Computed values

PET-OMAD-S (machine-learned potential) run on rhombohedral Tl2Pd3SeS (space group R3m, No. 160) finished: V/N = 19.8 Å³ per atom
BEEF-vdW run on orthorhombic HgBa2S5 (space group Pnma, No. 62) finished: V/N = 29.2 Å³ per atom [experimental value: volume 27.67 Å³/atom (293 K, diffraction)]
r2SCAN run on tetragonal Ir3NiLa2Sb4 (space group P-4m2, No. 115) finished: imaginary dielectric function ε2 (interband only) at 0.5 eV = 65, imaginary dielectric function ε2 (interband only) at 0.75 eV = 32, imaginary dielectric function ε2 (interband only) at 1 eV = 22, imaginary dielectric function ε2 (interband only) at 1.25 eV = 20, imaginary dielectric function ε2 (interband only) at 1.5 eV = 15, imaginary dielectric function ε2 (interband only) at 2 eV = 12
r2SCAN run on monoclinic Rh2AlNa2O6 (space group C2/m, No. 12) finished: calculated Eg^dir = 0.79 eV
HSE06 run on AgZnInTe3 (space group Cm) finished: Nv*K* for holes (HSE06) = 1.3, smallest principal hole effective mass (HSE06) = 0.15 m_e, largest principal hole effective mass (HSE06) = 1.62 m_e, smallest HSE06 direct gap between the top two valence bands near the band edge = 0.16 eV, assured valence-band Fermi surface complexity factor Nv*K* from HSE06 = 1.3, assured hole density-of-states effective mass (HSE06) = 0.38 m_e
r2SCAN+rVV10 run on orthorhombic K2SiP2 (space group Ibam, No. 72), at 300 K finished: frequency at 50% cumulative lattice thermal conductivity for 100 nm grains = 71 cm^-1, frequency at 90% cumulative lattice thermal conductivity for 100 nm grains = 333 cm^-1
r2SCAN+rVV10 with HSE06 band edges run on orthorhombic Y2TeSe2 (space group Immm, No. 71), substitutional zirconium on the yttrium site, in the growth that favours it most (remark: further charges may be stable) finished: formation energy with the Fermi level at midgap = 0.17 eV
PBEsol + spin-orbit coupling run on hexagonal Ga3Pt2RuSc3 (space group P-62m, No. 189) finished: temperature coefficient of resistivity at 300 K = 0.36 % per K, 77 K resistivity = 12 μΩ-cm, 8 nm wire resistivity at 300 K along the best of three axes = 89 μΩ-cm, current-weighted carrier mean free path ℓ (300 K) = 3.5 nm, Drude lifetime τD at T = 300 K = 8.9 fs, electronic contribution to the thermal conductivity at 300 K (Wiedemann–Franz law) = 10 W m-1 K-1
r2SCAN run on orthorhombic Ir2RhW (space group Ama2, No. 40) finished: imaginary dielectric function ε2 (interband only) at 3 eV = 39, imaginary dielectric function ε2 (interband only) at 5 eV = 12
PET-MAD-S 1.6 (machine-learned potential) run on rhombohedral AlBAs2 (space group R3m, No. 160) finished: V/N = 18.2 Å³ per atom
r2SCAN run on monoclinic Rh3Se2 (space group C2/c, No. 15) finished: electric field gradient Vzz at Se = 7.32 ×10²¹ V/m², η of the EFG at Se = 0.57
PET-OMAD-S (machine-learned potential) run on orthorhombic Zn3CaSr2Ba6 (space group Cmm2, No. 35) finished: V/N = 41.5 Å³ per atom
HSE06 + spin-orbit coupling run on monoclinic YSiF7 (space group P2_1, No. 4), p-type transport (remark: The holes are so heavy that they may hop rather than move in bands, which the calculation assumes) finished: peak thermoelectric power factor per relaxation time at 300 K = 3.7 ×10¹⁰ W/(m K² s), peak thermoelectric power factor per relaxation time at 600 K = 4.3 ×10¹⁰ W/(m K² s), peak thermoelectric power factor per relaxation time at 900 K = 5.8 ×10¹⁰ W/(m K² s)
r2SCAN+rVV10 run on rutile RuO2 (110) deposited on tetragonal PbTiO3 (100) (remark: this method failed a lab check: work of separation) finished: ideal work of separation (W_sep) = 1.47 J/m2
r2SCAN run on rhombohedral Fe8TiSc3 (space group R3m, No. 160) finished: calculated band gap Eg = 0.00 eV
HSE06 run on rhombohedral PmLiTe2 (space group R-3m, No. 166) (remark: 4f moments left out) finished: magnetic moment per atom = 0.00 μB per atom